Calculated properties

Q: What does the Bethe-Salpeter equation (on r2SCAN's bands) give for orthorhombic Li<sub>2</sub>NaO<sub>4</sub>V (Pmn2<sub>1</sub>, orthorhombic) (gap: G0W0)?
A: The lowest singlet exciton binding energy from the Bethe–Salpeter equation is 2.965 eV, the energy of the first bright exciton relative to the lowest singlet exciton is 381 meV, the energy difference ΔE between the first non-dark singlet state and the lowest singlet state is 381 meV, the total oscillator strength density of the lowest-lying bright exciton is 0.21 per nm³, the oscillator strength of the first bright exciton along its strongest polarization direction is 0.6 per nm³ and the singlet–triplet exchange splitting of the lowest exciton is 315.2 meV.

Q: What does the Bethe-Salpeter equation (on r2SCAN's bands) give for tetragonal BrNTh (P4/nmm, tetragonal)?
A: The lowest singlet exciton binding energy from the Bethe–Salpeter equation is 0.189 eV.

Task: estimate the the Bethe-Salpeter equation (on r2SCAN's bands) result for KTl2TaSe4 (I-42m).
Answer: lowest singlet exciton binding energy from the Bethe–Salpeter equation 0.267 eV

Task: estimate the the Bethe-Salpeter equation (on r2SCAN's bands) result for GaAlBr4 (Pnna).
Answer: lowest singlet exciton binding energy from the Bethe–Salpeter equation 0.895 eV, energy of the first bright exciton relative to the lowest singlet exciton 20 meV, energy difference ΔE between the first non-dark singlet state and the lowest singlet state 20 meV, total oscillator strength density of the lowest-lying bright exciton 3.49 per nm³, oscillator strength of the first bright exciton along its strongest polarization direction 10.5 per nm³ and singlet–triplet exchange splitting of the lowest exciton 811.5 meV

Q: What does the Bethe-Salpeter equation (on r2SCAN's bands) give for ferroelectric LiO<sub>3</sub>Ta?
A: The lowest singlet exciton binding energy from the Bethe–Salpeter equation is 0.718 eV, the energy of the first bright exciton relative to the lowest singlet exciton is 179 meV, the energy difference ΔE between the first non-dark singlet state and the lowest singlet state is 45 meV, the total oscillator strength density of the lowest-lying bright exciton is 1.28 per nm³, the oscillator strength of the first bright exciton along its strongest polarization direction is 1.9 per nm³ and the singlet–triplet exchange splitting of the lowest exciton is 170.6 meV.

Task: estimate the the Bethe-Salpeter equation (on r2SCAN's bands) result for GaF3 (R-3c).
Answer: lowest singlet exciton binding energy from the Bethe–Salpeter equation 1.324 eV, energy of the first bright exciton relative to the lowest singlet exciton 251 meV, total oscillator strength density of the lowest-lying bright exciton 1.95 per nm³, oscillator strength of the first bright exciton along its strongest polarization direction 2.9 per nm³ and singlet–triplet exchange splitting of the lowest exciton 265.3 meV

Q: What does the Bethe-Salpeter equation (on r2SCAN's bands) give for tetragonal CeGeO<sub>4</sub> (I4<sub>1</sub>/amd, tetragonal)?
A: The lowest singlet exciton binding energy from the Bethe–Salpeter equation is 0.782 eV, the energy of the first bright exciton relative to the lowest singlet exciton is 0.000 meV, the total oscillator strength density of the lowest-lying bright exciton is 1.15 per nm³, the oscillator strength of the first bright exciton along its strongest polarization direction is 1.7 per nm³ and the singlet–triplet exchange splitting of the lowest exciton is 49.2 meV.

Q: What does the Bethe-Salpeter equation (on r2SCAN's bands) give for wolframite-type InNbO<sub>4</sub>?
A: The lowest singlet exciton binding energy from the Bethe–Salpeter equation is 0.744 eV, the energy of the first bright exciton relative to the lowest singlet exciton is 103 meV, the total oscillator strength density of the lowest-lying bright exciton is 0.77 per nm³, the oscillator strength of the first bright exciton along its strongest polarization direction is 2.3 per nm³ and the singlet–triplet exchange splitting of the lowest exciton is 96.8 meV.

Q: What does the Bethe-Salpeter equation (on r2SCAN's bands) give for rhombohedral As<sub>2</sub>Ga<sub>2</sub>K<sub>2</sub>O<sub>7</sub> (R-3m, rhombohedral) (gap: G0W0)?
A: The lowest singlet exciton binding energy from the Bethe–Salpeter equation is 1.489 eV, the energy of the first bright exciton relative to the lowest singlet exciton is 0.000 meV, the energy difference ΔE between the first non-dark singlet state and the lowest singlet state is 0.000 meV, the total oscillator strength density of the lowest-lying bright exciton is 4.47 per nm³, the oscillator strength of the first bright exciton along its strongest polarization direction is 6.7 per nm³ and the singlet–triplet exchange splitting of the lowest exciton is 958.1 meV.

Task: estimate the the Bethe-Salpeter equation (on r2SCAN's bands) result for K2Ge3O7 (C2/c) (gap: G0W0).
Answer: lowest singlet exciton binding energy from the Bethe–Salpeter equation 1.048 eV, energy of the first bright exciton relative to the lowest singlet exciton 47 meV, energy difference ΔE between the first non-dark singlet state and the lowest singlet state 47 meV, total oscillator strength density of the lowest-lying bright exciton 0.67 per nm³, oscillator strength of the first bright exciton along its strongest polarization direction 2.0 per nm³ and singlet–triplet exchange splitting of the lowest exciton 228.4 meV

Q: What does the Bethe-Salpeter equation (on r2SCAN's bands) give for orthorhombic BeCsH<sub>3</sub> (Pnma, orthorhombic)?
A: The lowest singlet exciton binding energy from the Bethe–Salpeter equation is 0.986 eV, the energy of the first bright exciton relative to the lowest singlet exciton is 0.000 meV, the total oscillator strength density of the lowest-lying bright exciton is 0.95 per nm³, the oscillator strength of the first bright exciton along its strongest polarization direction is 2.9 per nm³ and the singlet–triplet exchange splitting of the lowest exciton is 210.0 meV.

Q: What does the Bethe-Salpeter equation (on r2SCAN's bands) give for RaThBr6 (C2/c) (gap: HSE06)?
A: The lowest singlet exciton binding energy from the Bethe–Salpeter equation is 1.660 eV, the energy difference ΔE between the first non-dark singlet state and the lowest singlet state is 219 meV and the singlet–triplet exchange splitting of the lowest exciton is 27.8 meV.

Task: estimate the the Bethe-Salpeter equation (on r2SCAN's bands) result for orthorhombic HfRb<sub>2</sub>S<sub>3</sub> (Cmcm, orthorhombic) (gap: G0W0).
Answer: lowest singlet exciton binding energy from the Bethe–Salpeter equation 0.681 eV, energy difference ΔE between the lowest bright exciton and the lowest singlet state 0.000 meV, energy difference ΔE between the first non-dark singlet state and the lowest singlet state 0.000 meV, total oscillator strength density of the lowest-lying bright exciton 0.77 per nm³, oscillator strength of the first bright exciton along its strongest polarization direction 2.3 per nm³ and singlet–triplet exchange splitting of the lowest exciton 83.0 meV

Q: What does the Bethe-Salpeter equation (on r2SCAN's bands) give for Cl<sub>6</sub>Cs<sub>2</sub>NaSb double perovskite?
A: The lowest singlet exciton binding energy from the Bethe–Salpeter equation is 0.851 eV, the energy of the first bright exciton relative to the lowest singlet exciton is 0.000 meV, the total oscillator strength density of the lowest-lying bright exciton is 2.94 per nm³, the oscillator strength of the first bright exciton along its strongest polarization direction is 2.9 per nm³ and the singlet–triplet exchange splitting of the lowest exciton is 1041.8 meV.

Q: What does the Bethe-Salpeter equation (on r2SCAN's bands) give for delafossite CuScO2 (R-3m)?
A: The lowest singlet exciton binding energy from the Bethe–Salpeter equation is 0.280 eV, the energy of the first bright exciton relative to the lowest singlet exciton is 0.000 meV, the energy difference ΔE between the first non-dark singlet state and the lowest singlet state is 0.000 meV, the total oscillator strength density of the lowest-lying bright exciton is 3.68 per nm³ and the oscillator strength of the first bright exciton along its strongest polarization direction is 5.5 per nm³.
In the lab, it shows an exciton binding of 0.38 eV (the top of a reported range from 0.3 eV).

Task: estimate the the Bethe-Salpeter equation (on r2SCAN's bands) result for PbSb2O6-type O<sub>6</sub>Sb<sub>2</sub>Sr.
Answer: lowest singlet exciton binding energy from the Bethe–Salpeter equation 0.743 eV and singlet–triplet exchange splitting of the lowest exciton 204.3 meV